crystal; space group; case; functional; result; lab value
Ag4Cu(110) slab; I4/m; 13.4 Å thick film; r2SCAN+SOC; electronic density of states near the Fermi level (within about 0.2 eV) 0.271 states/eV per atom; -
HfRh5Ga4; P4/mmm; -; r²SCAN; "Hf 5d PDOS per atom integrated over occupied states 2.8; centroid of the occupied Hf 5d PDOS (EF = 0) -2.91 eV; Rh 4d PDOS per atom integrated over occupied states 8.4; centroid of the occupied Rh 4d PDOS (EF = 0) -3.11 eV; Ga 4s PDOS per atom integrated over occupied states 1.0; centroid of the occupied Ga 4s PDOS (EF = 0) -8.12 eV"; -
Pu2ClF4; R-3m; -; r2SCAN+U; "average Bader volume of Pu 19.5 Å3; average Bader volume of Cl 27.2 Å3; average Bader volume of F 12.4 Å3"; -
fersmite (CaNb2O6); -; -; MACE-MPA-0 (machine-learned potential); E_f -2.95 eV per atom; formation enthalpy -2664 kJ/mol (powder, 298.15 K)
YCl2; R3m; -; r2SCAN+D4; "G-modulus 14 GPa; elastic modulus 35 GPa"; -
Sc5TiAu6; Immm; -; r²SCAN; "nearest-neighbour Sc–Au distance 2.82 Å; nearest-neighbour Ti–Au distance 2.99 Å"; -
Gd5Sn3O; P63/mcm; -; r²SCAN; Fermi-level density of states g(EF) in the presence of SOC 0.32 per eV per atom; -
Zn(0001) on W2C(111) (ζ-Fe2N structure); -; -; r2SCAN+rVV10; "reversible work per unit area to separate the interface into two free surfaces 2.46 J/m²; Wad (capped at 2γ_metal) 1.15 J/m²; contact angle 0 deg; interfacial distance 1.56 Å"; -
Au2TiSn; P4/mmm; -; r²SCAN; "bare plasma frequency ωpl 2.63 eV; root-mean-square Fermi velocity 3.17 ×10⁵ m/s; ρ0 × λ 29.3 ×10⁻¹⁶ Ω m²; ωp,min 2.44 eV; maximum Drude plasma frequency 2.97 eV; resistivity–mean free path product along the best axis 20.6 ×10⁻¹⁶ Ω m²"; -
ScTi3Rh12; P4/mmm; -; r²SCAN; "bare intraband plasma frequency ħω_p 5.44 eV; lowest of the three principal unscreened plasma energies 5.17 eV; lowest-energy plasmon 9.76 eV; localized surface plasmon resonance quality factor −ε1/ε2 at 633 nm 0.18; absorptance averaged over the solar spectrum in the opaque limit 32 %; visible light transmittance of a 10 nm film 12 %"; -
Cs2Gd6N2Te7; C2/m; -; HSE; "high-frequency dielectric constant 6.21; refractive index (RI) 2.49; optical birefringence 0.247; sub-bandgap reflectance 0.183; αe 85.6 Å³ per formula unit"; -
Cu(PF6)F; Imma; -; r2SCAN+U; volume 12.9 A^3/atom; -